Calculations on rock-salt RbI (on the r2SCAN+rVV10 structure) with r²SCAN0 yield a calculated least direct gap of 5.93 eV. As measured, it has a band gap of 6.1 eV (rocksalt).
Calculations on Ca4Zn2In in R-3m with r2SCAN (remark: metallic, and in good metals electrons carry most of the heat) yield a bulk over shear modulus of 1.83, a longitudinal sound speed of 3.77 km/s, a transverse sound speed of 2.12 km/s, a mean sound speed of 2.36 km/s, a Debye temperature of 229 K and a minimum lattice thermal conductivity of 0.47 W/(m K).
Calculations on SnGe2TeSe2 in No. 36 with r²SCAN+rVV10 yield a field gradient Vzz (Sn) of 5.98 ×10²¹ V/m², a field gradient's asymmetry (Sn) of 0.25, a field gradient Vzz (Ge) of -4.50 ×10²¹ V/m², a field gradient's asymmetry (Ge) of 0.52, a quadrupole coupling size (Ge) of 21.3 MHz and a highest NQR line (Ge) of 3.47 MHz.
With r2SCAN, we obtain for RbAg5F8 in No. 12 a net magnetic moment of 0.14 μB/atom.
Calculations on O_i in RbDyO2 in No. 166 (in the growth that favours it most) with r²SCAN with HSE06 band edges (remark: further charges may be stable) yield a formation energy with Fermi level at valence band top (charge +2) of 1.52 eV, a formation energy with Fermi level at valence band top (charge +1) of 1.21 eV, a formation energy with Fermi level at valence band top (charge 0) of 2.11 eV, a formation energy with Fermi level at valence band top (charge -1) of 5.31 eV and a formation energy with Fermi level at valence band top (charge -2) of 8.46 eV.
Calculations on S_Ge in GeS2 in No. 137 with HSE06 yield a transition level above valence band (+2/+1) of 0.09 eV, a transition level below conduction band (+2/+1) of 2.18 eV, a transition level above valence band (+1/0) of 1.00 eV, a transition level below conduction band (+1/0) of 1.27 eV, a transition level above valence band (0/-1) of 1.27 eV and a transition level below conduction band (0/-1) of 0.99 eV.
Calculations on Nb2CoPd in No. 123 with r2SCAN yield a unscreened plasma energy of free electrons of 5.37 eV, a least unscreened plasma energy over polarisations of 4.58 eV, a lowest plasmon of 13.27 eV, a plasmonic quality −ε1/ε2 at 633 nm of 0.31, a sunlight absorbed by an opaque piece of 35 % and a daylight through a 10 nm film of 18 %.
Calculations on TlInS2-III in No. 194 with HSE06 yield a calculated least direct gap of 1.98 eV. In the lab, TlInS2 (monoclinic layered, C2/c) shows a smallest direct gap of 2.28 eV (300 K, optical measurements).
With r2SCAN, we obtain for Ti6ZnGa in No. 200 (+1.5% biaxial strain in the (001) plane) a volume of 16.4 Å³/atom.
With MACE-MPA-0 (machine-learned potential), we obtain for InGa2AlSb4 in No. 12 a volume of 25.3 Å³/atom.
Calculations on NiIrZnIn in No. 216 with r2SCAN yield a plasma frequency of 5.80 eV, a rms Fermi velocity of 6.63 ×10⁵ m/s, a resistivity times mean free path of 11.4 ×10⁻¹⁶ Ω m² and a spin polarisation of current of 29 %.
Calculations on Ta2NiPd6 in No. 69 with r2SCAN yield a reflectance (450 nm) of 57 %, a reflectance (550 nm) of 57 %, a reflectance (633 nm) of 57 % and a reflectance (650 nm) of 57 %.
Calculations on Rb2BeMnS4 in Fddd with r²SCAN+rVV10 yield a quadrupole coupling size (Be) of 0.016 MHz, a highest NQR line (Be) of 0.008 MHz, a field gradient Vzz (Mn) of 1.23 ×10²¹ V/m², a field gradient's asymmetry (Mn) of 0.34, a quadrupole coupling size (Mn) of 9.81 MHz and a highest NQR line (Mn) of 2.88 MHz.
Calculations on wurtz-kesterite Ag2ZnSiS4 with r²SCAN+rVV10 yield a bulk modulus of 71 GPa.
Calculations on alpha-WO3 in No. 129 (+3% shear strain between [001] and [110]) with HSE06 (remark: without LO-TO splitting) yield a highest zone-center phonon frequency of 1078 cm-1.
Calculations on Ca3Ag2Al9 in No. 71 with r2SCAN yield a shear modulus of 50.1 GPa, a Young's modulus of 120 GPa, a Poisson ratio of 0.20, a density of 3.43 g/cm³, a hydrostatic bulk modulus of 66.4 GPa and a universal anisotropy index of 0.21.